rhombohedral Li2MgIrGe (No. 160); PBE; calculated VBM–CBM gap: 0.00 eV
kieserite-type MgSeO4·H2O; r2SCAN; maximum zone-center phonon frequency without the nonanalytic correction: 3301 cm^-1; differential Raman cross-section per unit volume of the most intense peak between 700 and 1400 cm⁻¹: 90.0 10⁻⁹ per cm and steradian; total Raman scattering efficiency in the 700–1400 cm⁻¹ range (excluding LO modes): 211.1 10⁻⁹ per cm and steradian; integrated intensity of the strongest Raman peak between 700 and 1400 cm⁻¹ relative to the whole spectrum: 20 %
tetragonal Rb2PdH4 (No. 136); r2SCAN; heat of formation: -0.34 eV per atom
ordered Mg0.5Cd0.5Cl2, neutral Mg-site vacancy in a sheet, simulation box of 24 atoms; HSE03; calculated largest spacing between adjacent energy levels near the Fermi level: 5.258 eV; calculated highest occupied to lowest unoccupied eigenvalue gap: 0.290 eV; cell spin magnetic moment: 2 μ_B; highest spin moment of any atom: 0.247 μ_B
triclinic Na3CaTaO5 (No. 2); r2SCAN; electron self-trapping energy: 1.00 eV; depth of the electron polaron state below the conduction band minimum: 2.25 eV; depth of the small electron polaron state localised on tantalum: 2.25 eV
tetragonal bismuthyl chloride (No. 129); SevenNet-0 (machine-learned potential) (remark: doubtful: it relaxed to a cell whose proportions differ from the given one's by over 8%); heat of formation: -1.33 eV per atom [lab value: formation enthalpy = -87.3 kcal/mol (298 K)]
CuAu-type In0.5Ga0.5P, under biaxial strain of -1.5% in the (001) plane; HSE06@PBE; calculated lowest direct band-gap energy E_dir: 1.556 eV [lab value: unstrained In0.5Ga0.5P (alloy, F-43m): band gap = 1.9 eV (295 K)]
tetragonal lithium orthothiosilicate (No. 137); TASK; calculated VBM–CBM gap: 5.43 eV
AlB2-type zirconium diboride; PBE; atomic volume: 10.2 Å^3/atom [lab value: volume = 10.18 Å³/atom (diffraction)]
cubic Cs2TlCoF6 (No. 225); r2SCAN+U; heat of formation: -2.53 eV per atom
tetragonal NaBaH3 (No. 140); HSE06; calculated Eg^dir: 3.29 eV
tetragonal ordered Sc0.5Al0.5N (No. 115); PBEsol; atomic volume: 12.3 Å^3/atom
VReRhGa (F-43m); r2SCAN; atomic volume: 13.7 Å^3/atom
monoclinic cupric chloride (No. 15); r2SCAN+D4; net spin moment: 0.00 Bohr magnetons per atom
cubic Lu2MgO4 (No. 227); r2SCAN; mass per unit volume: 7.70 g/cm³; atomisation energy per atom: 6.58 eV per atom
Au3Hg2Bi (R3m); r2SCAN; net spin moment: 0.00 Bohr magnetons per atom